formula	space group	system	theory	remark	result	measured
InW3	Fm-3m, No. 225	-	DFT-r2SCAN	-	formation energy from the elements 0.57 eV atom⁻¹	-
YAlN2	P3m1, No. 156	-	DFT-PBEsol	without LO-TO splitting	highest Γ-point phonon frequency 705 cm^-1	-
perovskite SrHfS3	-	-	DFT-r2SCAN	the crystal is unstable	ΔE_rxn for S(s) loss 2.15 eV per S atom	-
antifluorite Rb2Te	Fm-3m	-	DFT-PBE	-	theoretical density 3.11 g cm⁻³; cohesive energy (E_coh) 2.33 eV atom⁻¹	Rb2Te (phase not stated): density 3.62 g/cm³ (pycnometric)
Tb2Cd3Si3O12	Ia-3d	-	DFT-PBEsol	-	formation energy from the elements -2.52 eV atom⁻¹	-
Fe2RhP	I-4, No. 82	-	DFT-r2SCAN	-	theoretical density 8.22 g cm⁻³; formation energy with respect to competing phases 90 meV per atom; cohesive energy (E_coh) 4.90 eV atom⁻¹; DOS at the Fermi level 0.58 per eV per atom	-
AcAsTe	Pnma, No. 62	-	r²SCAN+D4	-	calculated smallest direct band-gap energy E_g,dir 0.28 eV	-
Li3Sc(BO3)2	P312, No. 149	-	DFT-r2SCAN	-	mean atomic volume 9.6 Å3/atom	Li3Sc(BO3)2 (P21/c): volume 9.69 Å³/atom (293 K, diffraction)
EuBeSiO4	I-4, No. 82	-	r²SCAN+rVV10	-	theoretical density 4.88 g cm⁻³; cohesive energy (E_coh) 6.40 eV atom⁻¹	-
LaRh3Be2	P6/mmm	-	DFT-r2SCAN	-	net magnetization 0.00 μB/atom	-
CO2	C2, No. 5	-	DFT-PBEsol	-	low-frequency dielectric constant 5.6	CO2 (Pa-3): static permittivity 2.12 (polycrystal, 96% dense, time-domain reflectometry)
ordered CsHg2.5Cd0.5	Amm2, No. 38	-	r²SCAN+rVV10	-	smallest principal plasma frequency 2.67 eV; plasma frequency along the direction where it is highest 5.31 eV; rms Fermi velocity 5.86 10⁵ m/s; resistivity–mean free path product 22.1 10⁻¹⁶ Ω m²; ρλ figure of merit along the optimum axis 12.4 10⁻¹⁶ Ω m²; resistivity–mean free path product along the least favorable axis 38.7 10⁻¹⁶ Ω m²	-
baddeleyite-type NbON	P21/c	-	DFT-HSE06	-	calculated VBM–CBM gap 2.76 eV	NbON (P21/c): optical gap 2.1 eV (at an unstated temperature, on a film)
Na2S2O3	Cm, No. 8	-	r²SCAN+rVV10	-	net magnetization 0.00 μB/atom	-
BiTe2O5Cl	P4/mmm	-	r²SCAN+rVV10	-	mean atomic volume 14.5 Å3/atom	-
ordered Ta0.5Nb0.5N	P4/mmm, No. 123	-	PET-MAD-S 1.6 (machine-learned potential)	without LO-TO splitting	highest Γ-point phonon frequency 428 cm^-1	-
ordered Cd0.5Zn0.5S	R3m, No. 160	-	PET-MAD-S 1.6 (machine-learned potential)	-	lowest zone-center optical phonon frequency (negative if imaginary) 52.94 cm^-1	-
CaAuP	F-43m, No. 216	-	PET-OMAD-S (machine-learned potential)	-	lowest zone-center optical phonon frequency (negative if imaginary) 97.37 cm^-1	-
CaPdHg2In2	Pmma, No. 51	-	a learned potential, quasi-harmonic to first order, on a structure that the potential relaxed and DFT didn't	-	orientationally averaged coefficient of linear thermal expansion α at 300 K from a machine-learned interatomic potential 20.6 10⁻⁶/K; MLIP-predicted mode-averaged Gruneisen parameter at T = 300 K 2.21; thermal pressure coefficient αK_T at 300 K (MLIP) 4.00 MPa/K; α_a(300 K) from a machine-learned interatomic potential 18.0 10⁻⁶/K; α_b (300 K, MLIP) 17.7 10⁻⁶/K; linear thermal expansion coefficient α_c at 300 K calculated with a machine learning interatomic potential 26.0 10⁻⁶/K	-
Cr2BC	Cmcm, No. 63	-	DFT-r2SCAN	-	mean atomic volume 8.6 Å3/atom	-
fcc Cu	-	(001)-plane biaxial strain: -0.8%	DFT-PBEsol	-	intrinsic resistivity at 300 K 1.6 μΩ cm	unstrained Cu (Fm-3m): resistivity 1.72 μΩ cm (OFHC copper)
Rb2NaGdF6	I4/m	-	DFT-r2SCAN	the magnetic order is undecided	largest atom-resolved magnetic moment 6.83 μB; volume magnetization μ_0M 0.46 T; FM stabilisation energy against the most favourable competing order 0.0 meV per magnetic atom	-
HfTiN	Pmn21, No. 31	-	PET-OMat-S (machine-learned potential)	-	bulk modulus 188 GPa	-
Ta2O5	Cmmm	-0.8% biaxial strain in the (001) plane	PET-OMAD-S (machine-learned potential)	-	lowest zone-center optical phonon frequency (negative if imaginary) -27.58 cm^-1	-
Pt2Si	I4/mmm	at 6 GPa	DFT-PBEsol	-	ΔV/V_0 -2.450 %	-
Os8IrCu	R3m, No. 160	-	DFT-PBE	-	mean atomic volume 14.2 Å3/atom	-
MoP4	C2/c, No. 15	-	DFT-r2SCAN	-	spectral width of the hyperbolic region 0.00 eV; chroma √(a*² + b*²) 3; CIE 1976 lightness (L*) 72; a* 1; colour coordinate b* 2; flat-surface solar absorptance 56 %	-
EuZn2As2	P-3m1, No. 164	-	r²SCAN+rVV10	the magnetic order is undecided	net magnetization 1.40 μB/atom	saturation moment per atom 1.4 μB (trigonal, single crystal, 2 K, VSM magnetization)
ordered LiMg0.5Zn0.5	F-43m, No. 216	-	DFT-r2SCAN	-	mean atomic volume 17.2 Å3/atom	-
SrPtS	Cmc21, No. 36	-	DFT-r2SCAN	-	net magnetization 0.00 μB/atom	-
ThGeS	P4/nmm, No. 129	-	DFT-r2SCAN	-	formation energy from the elements -1.57 eV atom⁻¹	-
CsZnRh2Te6	P-31m	-	DFT-r2SCAN	-	formation energy from the elements -0.46 eV atom⁻¹	-